TiOsS (F-43m) by r2SCAN with spin-orbit coupling -> E_inv (r2SCAN, negative for inverted bands) -0.74 eV
Pt2SeTe, sheet, two layers, parallel, Se over Te by PBE+D3(BJ) (remark: doubtful) -> WF 4.6 eV
CaB2O4 (Pbcn) by DFT-HSE06 -> magnetization M 0.0 μB per atom
IrRh2CaB2 (Cmmm, no. 65) by DFT-r2SCAN -> volume per atom 13 Å^3/atom
Al15AsO24 (R3, no. 146) by DFT-r2SCAN -> magnetization M 0.0 μB per atom
Sb4Se3S3 (Pmn2_1, no. 31) by DFT-r2SCAN -> electron band mass 0.48 m0
MoNaTe2 (R-3m, no. 166) by DFT-r2SCAN -> crystallographic density Dx 5.68 g/cm^3, cohesive energy 3.29 eV atom⁻¹
Be2Y2O5 (Pc, no. 7) by DFT-HSE06 -> calculated lowest direct bandgap 3.26 eV
Ge2SiCAs4O2 (P1), 2 + 2 superlattice by DFT-PBEsol -> volume per atom 18 Å^3/atom
Cs2GeCl6 (Fm-3m) by DFT-r2SCAN -> formation energy -1.7 eV atom⁻¹; vs lab value: formation enthalpy = -1451 kJ/mol (single crystal, 298 K)
AlNbTiC (P-6m2, no. 187) by DFT-r2SCAN -> lowest zone-center optical phonon frequency (negative if imaginary) 91.14 cm^-1, basal-plane resistivity due to electron-phonon scattering at 300 K 19.19 μΩ·cm, phonon resistivity ρph parallel to c at T = 300 K 38.25 μΩ·cm, electron-phonon coupling parameter 0.225, electronic mean free path ℓ at 300 K 9.934 nm; vs lab value: AlNbTiC (P63/mmc): resistivity = 78 μΩ cm (300 K)
Pt7Li (Fm-3m, no. 225) by DFT-PBEsol -> volume per atom 15 Å^3/atom; vs lab value: volume = 14.41 Å³/atom (diffraction)
Ba3ZnSb2O9 (P63/mmc) by r2SCANh -> volume per atom 14 Å^3/atom; vs lab value: volume = 14.29 Å³/atom (diffraction)
Zr2GaZn2N5 (R3m, no. 160) by r2SCAN+rVV10 -> formation energy -1.1 eV atom⁻¹
TaIrCu2 (P4/mmm) by DFT-PBE -> volume per atom 14 Å^3/atom
CdMg3, thin (0001)-oriented layer, around 10 angstroms thick, outermost cadmium swapped out for gold by WC (remark: doubtful) -> DOS within ~0.2 eV of EF 0.394 states/eV per atom